First-principles data

[r2SCAN] V₄Fe₃Ru₂ in P-3m1 (remark: metallic, and in good metals electrons carry most of the heat): B/G = 2.21, longitudinal sound velocity = 6.20 km/s, transverse sound velocity = 3.29 km/s, mean sound speed = 3.68 km/s, TD = 468 K, minimum phonon thermal conductivity = 1.3 W m⁻¹ K⁻¹
[r²SCAN+rVV10] RhBi₄ in P4/nbm (remark: metallic, and in good metals electrons carry most of the heat): B/G = 4.09, longitudinal sound velocity = 2.80 km/s, transverse sound velocity = 1.20 km/s, mean sound speed = 1.36 km/s, TD = 135 K, minimum phonon thermal conductivity = 0.32 W m⁻¹ K⁻¹
[r²SCAN+rVV10] C28H28Br2Cd2N4O10 in P-1: B/G = 2.16, longitudinal sound velocity = 3.23 km/s, transverse sound velocity = 1.73 km/s, mean sound speed = 1.93 km/s, TD = 261 K, minimum phonon thermal conductivity = 0.77 W m⁻¹ K⁻¹
[r2SCAN] Zr₅Sn₃Sb in P6₃/mcm (remark: metallic, and in good metals electrons carry most of the heat): B/G = 1.60, longitudinal sound velocity = 5.15 km/s, transverse sound velocity = 3.01 km/s, mean sound speed = 3.33 km/s, TD = 352 K, minimum phonon thermal conductivity = 0.78 W m⁻¹ K⁻¹
[r2SCAN] Ni₃Ir₂Pt₂ in C2/m (remark: metallic, and in good metals electrons carry most of the heat): B/G = 2.40, longitudinal sound velocity = 4.82 km/s, transverse sound velocity = 2.49 km/s, mean sound speed = 2.79 km/s, TD = 352 K, minimum phonon thermal conductivity = 0.98 W m⁻¹ K⁻¹
[r2SCAN] Nb₆VPd in I4/mmm (remark: metallic, and in good metals electrons carry most of the heat): B/G = 3.59, longitudinal sound velocity = 5.23 km/s, transverse sound velocity = 2.36 km/s, mean sound speed = 2.66 km/s, TD = 307 K, minimum phonon thermal conductivity = 0.83 W m⁻¹ K⁻¹
[r2SCAN] PdGa3 in Cmcm (remark: metallic, and in good metals electrons carry most of the heat): B/G = 3.14, longitudinal sound velocity = 4.25 km/s, transverse sound velocity = 2.01 km/s, mean sound speed = 2.26 km/s, TD = 263 K, minimum phonon thermal conductivity = 0.71 W m⁻¹ K⁻¹
[r2SCAN] Ag2Cu2TeO6 in C2/m: B/G = 2.25, longitudinal sound velocity = 3.79 km/s, transverse sound velocity = 2.00 km/s, mean sound speed = 2.24 km/s, TD = 279 K, minimum phonon thermal conductivity = 0.76 W m⁻¹ K⁻¹
[r2SCAN] Li₄(OH)₃Br in P2₁/m: B/G = 2.12, longitudinal sound velocity = 4.27 km/s, transverse sound velocity = 2.30 km/s, mean sound speed = 2.56 km/s, TD = 334 K, minimum phonon thermal conductivity = 0.94 W m⁻¹ K⁻¹
[r2SCAN] Cu₃Mo₂O₈(OH)₂ in P2₁/c: B/G = 1.72, longitudinal sound velocity = 4.69 km/s, transverse sound velocity = 2.69 km/s, mean sound speed = 2.98 km/s, TD = 385 K, minimum phonon thermal conductivity = 1.1 W m⁻¹ K⁻¹
[r2SCAN] Ba₅Pd₂Sb in I4/mcm (remark: metallic, and in good metals electrons carry most of the heat): B/G = 2.47, longitudinal sound velocity = 2.62 km/s, transverse sound velocity = 1.34 km/s, mean sound speed = 1.50 km/s, TD = 134 K, minimum phonon thermal conductivity = 0.26 W m⁻¹ K⁻¹
[r²SCAN+rVV10] Cu₂Ga₂Te₃S in C2: B/G = 2.10, longitudinal sound velocity = 4.25 km/s, transverse sound velocity = 2.29 km/s, mean sound speed = 2.56 km/s, TD = 262 K, minimum phonon thermal conductivity = 0.58 W m⁻¹ K⁻¹
[r2SCAN] Sc2AgAu in P4/mmm (remark: metallic, and in good metals electrons carry most of the heat): B/G = 2.64, longitudinal sound velocity = 4.31 km/s, transverse sound velocity = 2.16 km/s, mean sound speed = 2.42 km/s, TD = 268 K, minimum phonon thermal conductivity = 0.66 W m⁻¹ K⁻¹
[r²SCAN+rVV10] BaGe2As2 in P42mc: B/G = 1.58, longitudinal sound velocity = 4.19 km/s, transverse sound velocity = 2.45 km/s, mean sound speed = 2.72 km/s, TD = 272 K, minimum phonon thermal conductivity = 0.57 W m⁻¹ K⁻¹
[r2SCAN] BaCa(SO4)2 in P-3m1: B/G = 2.20, longitudinal sound velocity = 5.39 km/s, transverse sound velocity = 2.87 km/s, mean sound speed = 3.21 km/s, TD = 379 K, minimum phonon thermal conductivity = 0.98 W m⁻¹ K⁻¹
[r²SCAN+U] Bi₂CoRhO₆ in P2₁/c: B/G = 2.12, longitudinal sound velocity = 4.57 km/s, transverse sound velocity = 2.46 km/s, mean sound speed = 2.74 km/s, TD = 354 K, minimum phonon thermal conductivity = 0.99 W m⁻¹ K⁻¹
[r2SCAN] ζ-vanadia: B/G = 1.71, longitudinal sound velocity = 5.72 km/s, transverse sound velocity = 3.28 km/s, mean sound speed = 3.65 km/s, TD = 468 K, minimum phonon thermal conductivity = 1.3 W m⁻¹ K⁻¹
[r²SCAN+rVV10] AuSbTe₄ in C2/m (remark: metallic, and in good metals electrons carry most of the heat): B/G = 2.11, longitudinal sound velocity = 2.60 km/s, transverse sound velocity = 1.40 km/s, mean sound speed = 1.57 km/s, TD = 149 K, minimum phonon thermal conductivity = 0.31 W m⁻¹ K⁻¹
[r2SCAN] MgNiPtAl in F-43m (remark: metallic, and in good metals electrons carry most of the heat): B/G = 4.11, longitudinal sound velocity = 4.69 km/s, transverse sound velocity = 2.01 km/s, mean sound speed = 2.27 km/s, TD = 283 K, minimum phonon thermal conductivity = 0.85 W m⁻¹ K⁻¹
[r2SCAN] Hf₃Mn₂Ni in P4/mmm (remark: metallic, and in good metals electrons carry most of the heat): B/G = 2.33, longitudinal sound velocity = 4.60 km/s, transverse sound velocity = 2.40 km/s, mean sound speed = 2.69 km/s, TD = 320 K, minimum phonon thermal conductivity = 0.84 W m⁻¹ K⁻¹
[r2SCAN] silver bichromate in P-1: B/G = 3.06, longitudinal sound velocity = 3.58 km/s, transverse sound velocity = 1.71 km/s, mean sound speed = 1.92 km/s, TD = 241 K, minimum phonon thermal conductivity = 0.69 W m⁻¹ K⁻¹
[r2SCAN] CuSnSb in F-43m (remark: metallic, and in good metals electrons carry most of the heat): B/G = 4.86, longitudinal sound velocity = 3.51 km/s, transverse sound velocity = 1.41 km/s, mean sound speed = 1.60 km/s, TD = 167 K, minimum phonon thermal conductivity = 0.43 W m⁻¹ K⁻¹
[r²SCAN+U] RbMnF4·H2O in C2/c: B/G = 2.03, longitudinal sound velocity = 3.53 km/s, transverse sound velocity = 1.92 km/s, mean sound speed = 2.15 km/s, TD = 274 K, minimum phonon thermal conductivity = 0.75 W m⁻¹ K⁻¹
[r²SCAN+rVV10] ordered ZnTe₀.₂₅Se₀.₇₅ in R3m: B/G = 2.22, longitudinal sound velocity = 4.30 km/s, transverse sound velocity = 2.28 km/s, mean sound speed = 2.55 km/s, TD = 264 K, minimum phonon thermal conductivity = 0.60 W m⁻¹ K⁻¹
[r2SCAN] Mg₂PSe in R3m: B/G = 1.74, longitudinal sound velocity = 5.96 km/s, transverse sound velocity = 3.40 km/s, mean sound speed = 3.78 km/s, TD = 417 K, minimum phonon thermal conductivity = 0.98 W m⁻¹ K⁻¹
[r2SCAN] Ti₂MnIr in P4/mmm (remark: metallic, and in good metals electrons carry most of the heat): B/G = 1.89, longitudinal sound velocity = 6.14 km/s, transverse sound velocity = 3.42 km/s, mean sound speed = 3.81 km/s, TD = 471 K, minimum phonon thermal conductivity = 1.2 W m⁻¹ K⁻¹
[r2SCAN] V3Ru3Ir2 in Pmmm (remark: metallic, and in good metals electrons carry most of the heat): B/G = 2.53, longitudinal sound velocity = 5.90 km/s, transverse sound velocity = 3.00 km/s, mean sound speed = 3.36 km/s, TD = 419 K, minimum phonon thermal conductivity = 1.2 W m⁻¹ K⁻¹
[r2SCAN] Ca₃ZnGa₂ in P4/mmm (remark: metallic, and in good metals electrons carry most of the heat): B/G = 1.47, longitudinal sound velocity = 4.56 km/s, transverse sound velocity = 2.72 km/s, mean sound speed = 3.01 km/s, TD = 309 K, minimum phonon thermal conductivity = 0.66 W m⁻¹ K⁻¹
[r2SCAN] BiTi4S8 in C2: B/G = 1.63, longitudinal sound velocity = 4.96 km/s, transverse sound velocity = 2.88 km/s, mean sound speed = 3.20 km/s, TD = 342 K, minimum phonon thermal conductivity = 0.77 W m⁻¹ K⁻¹
[r2SCAN] irarsite (IrAsS) in P2₁3: B/G = 1.48, longitudinal sound velocity = 5.85 km/s, transverse sound velocity = 3.48 km/s, mean sound speed = 3.86 km/s, TD = 452 K, minimum phonon thermal conductivity = 1.1 W m⁻¹ K⁻¹
[r2SCAN] praseodymium cuprate in Cmce: B/G = 2.17, longitudinal sound velocity = 5.60 km/s, transverse sound velocity = 2.99 km/s, mean sound speed = 3.34 km/s, TD = 420 K, minimum phonon thermal conductivity = 1.1 W m⁻¹ K⁻¹ [experiment: Pr2CuO4 (I4/mmm): Debye temperature 361 K (single crystal, calorimetric, small-mass calorimetry)]
[r²SCAN+rVV10] C12H11N3OS in P-1: B/G = 2.14, longitudinal sound velocity = 3.91 km/s, transverse sound velocity = 2.10 km/s, mean sound speed = 2.34 km/s, TD = 330 K, minimum phonon thermal conductivity = 1.0 W m⁻¹ K⁻¹